Q: What does r²SCAN give for tetragonal SrPtSi3 (strontium platinum silicide) (I4mm, tetragonal)?
A: The ΔSC is 0.25 meV, the relative spread of the superconducting gap is 46 %, the λL is 50 nm, the coherence length is 410 nm, the phonon-enhanced Sommerfeld coefficient is 5.3 mJ/(K² mol of formula units) and the spin-summed density of states at the Fermi energy is 0.30 per eV per atom.

Q: What does r²SCAN+rVV10 give for aluminum silicon magnesium oxide glass (Al0.57Si0.36Mg0.07O1.645) (remark: a learned potential made the glass)?
A: The specific heat capacity in the harmonic approximation at 500 K is 1.00 J/(g K) and the specific heat capacity in the harmonic approximation at 600 K is 1.06 J/(g K).

Q: What does r²SCAN+rVV10 give for monoclinic RbAgRuBr6 (rubidium silver ruthenium bromide) (C2, monoclinic)?
A: The Vzz(Ru) is -15.9 ×10²¹ V/m², the asymmetry parameter η of the Ru EFG tensor is 0.96, the magnitude of the Ru quadrupole coupling constant is 177 MHz and the frequency of the uppermost Ru NQR line is 47.2 MHz.

Task: estimate the r²SCAN result for cubic intermetallic HfTa3Nb4 (Im-3m, cubic).
Answer: ΔEf 0.05 eV/atom

Task: estimate the HSE result for monoclinic GaSiTe3 (C2/m, monoclinic).
Answer: computed band-gap energy 0.74 eV

Q: What does r²SCANh give for triclinic Sr15CdIn16O40 (strontium cadmium indium oxide) (P1, triclinic)?
A: The computed band-gap energy is 2.09 eV.

Task: estimate the r²SCAN result for monoclinic Tl5Y3S12 (thallium yttrium sulfide) (C2/m, monoclinic).
Answer: ΔEf -1.04 eV/atom

Q: What does r²SCAN give for the Ga–Nb antisite pair in tetragonal intermetallic Nb5Ga3 (I4/mcm, tetragonal) (charge: 0)?
A: The swap energy ΔE_swap for two nearby atoms is 2.46 eV.

Q: What does r²SCAN give for monoclinic O4SiSm2Te?
A: The mh* (∥ c) is 0.34 m0 and the hole effective mass along the b axis is 0.94 m0.

Task: estimate the r²SCAN+rVV10 result for rhombohedral Y8SnBi3Te4 (yttrium tin bismuth telluride) (R-3m, rhombohedral).
Answer: bare Drude plasma energy 3.99 eV, energy of the lowest plasmon mode 15.34 eV, total solar absorptance of an opaque surface 62 %, VLT (10 nm film) 41 %, width of the energy range where the principal components of Re ε differ in sign 0.00 eV and mean imaginary dielectric constant ε₂ due to interband transitions at wavelengths of 800 to 2500 nm 2.2

Task: estimate the rev-vdW-DF2 result for the (100) surface of SrAu2Sn2 (P21/m) (9.5 Å film) (remark: doubtful).
Answer: near-Fermi-level density of states (DOS, window half-width ≈ 0.2 eV) 0.536 states/eV per atom

Task: estimate the r²SCAN result for orthorhombic ScCuSi (scandium copper silicide) (Pnma, orthorhombic).
Answer: ΔEf -0.69 eV/atom

Q: What does r²SCAN+U give for monoclinic CMnO3 (P2/c, monoclinic)?
A: The net magnetization is 0.00 μB per atom.

Q: What does r²SCAN give for cubic Ca6HfO8 (calcium hafnium oxide) (Fm-3m, cubic)?
A: The average volume per atom is 14.4 A^3/atom.

Q: What does r²SCAN+rVV10 give for triclinic C7H11N3O3 (P-1, triclinic)?
A: The energy above hull (E_hull) is 325 meV atom⁻¹, the cohesive energy per atom is 4.48 eV/atom and the density is 1.47 g/cc.

Q: What does GGA-PBEsol give for rhombohedral Sc2SeSi(11-20) surface (R-3m, rhombohedral) (11.3-Å-thick slab)?
A: The work function is 4.00 eV.

Task: estimate the r²SCAN+U and HSE06 result for NiMoO4 (Cmcm).
Answer: strongest infrared line wavenumber 738 cm-1, maximum IR mode intensity 1400 km/mol, total infrared intensity 3993 km/mol and highest polar longitudinal optical phonon frequency 993 cm-1

Task: estimate the DFT-LDA result for SnPbCd2Br4I4 (P-1).
Answer: electron band mass 0.33 m0

Task: estimate the r²SCAN+rVV10 result for AuSn3Se2 (I4/mmm).
Answer: average volume per atom 24.7 A^3/atom

Q: What does GGA-PBEsol give for rhombohedral intermetallic Au2CuSn (R3m, rhombohedral)?
A: The min. optical phonon freq. at Γ (imag. as negative) is 80.21 cm-1, the phonon contribution to the basal-plane electrical resistivity at 300 K is 11.95 μΩ-cm, the phonon-limited electrical resistivity ρc at 300 K is 14.42 μΩ-cm, the total EPC strength λ is 0.586 and the mean free path of electrons at 300 K is 8.379 nm.

Task: estimate the r²SCAN result for rhombohedral ordered In0.5Al0.5F3 (R-3, rhombohedral).
Answer: static dielectric constant κ 5.3

Task: estimate the GGA-PBEsol result for MgCu2-type Fe2Zr.
Answer: net magnetization 0.97 μB per atom
In experiments on Fe2Zr (Fd-3m), the saturation moment per atom is 1.153 μB (single crystal, 4.2 K, saturation magnetization).

Task: estimate the r²SCAN result for tetragonal ordered MgSe0.25Te0.75 (I-42m, tetragonal) (-0.8% equibiaxial strain in (001)) (remark: without LO-TO splitting).
Answer: ω_max(Γ) 299 cm-1

Task: estimate the r²SCAN result for tetragonal La2Pt4AgAs3 (lanthanum platinum silver arsenide) (P-4m2, tetragonal).
Answer: Fermi-level density of states g(EF) in the presence of SOC 0.44 per eV per atom

Task: estimate the GGA-PBEsol result for orthorhombic intermetallic MnCo2Zn3 (Cmmm, orthorhombic) (+1% (001) biaxial strain, out-of-plane dimension fixed).
Answer: near-Fermi-level density of states (DOS, window half-width ≈ 0.2 eV) 0.878 states/eV per atom, near-EF spin polarization -58.67 %, largest local spin magnetic moment μ_spin 2.955 μ_B, elastic strain energy 2.423 meV atom⁻¹ and half-trace of the in-plane stress tensor (compression negative) 3.240 GPa

Task: estimate the HSE06 + SOC result for Cd5TeSe4 (P3m1).
Answer: relaxation-time-normalized electrical conductivity of the undoped crystal parallel to the a axis at 300 K 1.2e-05 ×10¹⁸ per Ω m s, relaxation-time-normalized electrical conductivity of the undoped crystal parallel to the a axis at 600 K 0.0078 ×10¹⁸ per Ω m s and relaxation-time-normalized electrical conductivity of the undoped crystal parallel to the a axis at 900 K 0.085 ×10¹⁸ per Ω m s

Task: estimate the r²SCAN+rVV10 result for monoclinic As2Se2Te (C2/m, monoclinic).
Answer: B0 27 GPa

Q: What does r²SCAN give for Sc3Ru2In3 (P-62m)?
A: The Vzz(Sc) is 4.58 ×10²¹ V/m², the asymmetry parameter η of the Sc EFG tensor is 0.06, the magnitude of the Sc quadrupole coupling constant is 24.4 MHz, the frequency of the uppermost Sc NQR line is 5.22 MHz, the Vzz(Ru) is 6.35 ×10²¹ V/m² and the asymmetry parameter η of the Ru EFG tensor is 0.00.

Q: What does r²SCAN give for orthorhombic YAuS2 (yttrium gold sulfide) (Pnma, orthorhombic)?
A: The electron m* (∥ c) is 0.75 m0, the b-axis electron effective mass is 0.78 m0 and the effective mass of electrons along the crystallographic a axis is 1.2 m0.

Task: estimate the r²SCAN+rVV10 result for hexagonal Ba2Au2BiAs (barium gold bismuth arsenide) (P-6m2, hexagonal).
Answer: ε′(633 nm) 11 and optical dielectric constant (imaginary part, 633 nm) 18

Q: What does r²SCAN+rVV10 with HSE06 band edges give for TiAl(101) on TiO2-ended SrTiO3(001) (cubic perovskite structure)?
A: The Schottky barrier height for electrons is 0.0452 eV.

Task: estimate the r²SCAN shifted to the HSE06 gap result for orthorhombic FeGeOSe (P2_12_12_1, orthorhombic).
Answer: computed absorption edge offset above Eg 0.06 eV, threshold energy for direct absorption of 10 per micrometer 2.20 eV, direct absorption coefficient at 589 nm 6.1 per μm and ideal PCE at 0.5 μm absorber thickness (direct transitions only) 26.0 %